First-principles data

Compound & Space group & Case & measured & Functional & Mean atomic volume [Å^3/atom] \\
\hline
NbMo2S3Se3 & P3m1, trigonal & - & - & rev-vdW-DF2 & 19.5 \\
post-perovskite MgGeO3 & Cmcm & +1.5% uniaxial strain along [010] & unstrained MgGeO3 (C2/c): volume 10.88 Å³/atom (293 K, diffraction) & DFT (PBEsol) & 9.3 \\
RuRh & P-3m1, trigonal & - & - & DFT (PBEsol) & 13.4 \\
PbBi2O6 & P-31m, trigonal & - & - & DFT (r2SCAN) & 16.1 \\
Ag2TiS3 & Cc & - & - & PET-OMAD-S (machine-learned potential) & 21.4 \\
TaMnSe5 & P2_1/m, monoclinic & non-spin-polarized & - & rVV10 & 21.4 \\
potassium hexachloroniobate(V) & C2/c, monoclinic & - & - & r2SCAN+rVV10 & 25.9 \\
BaIn6Ge2 & P4/mmm & - & - & DFT (r2SCAN) & 26.9 \\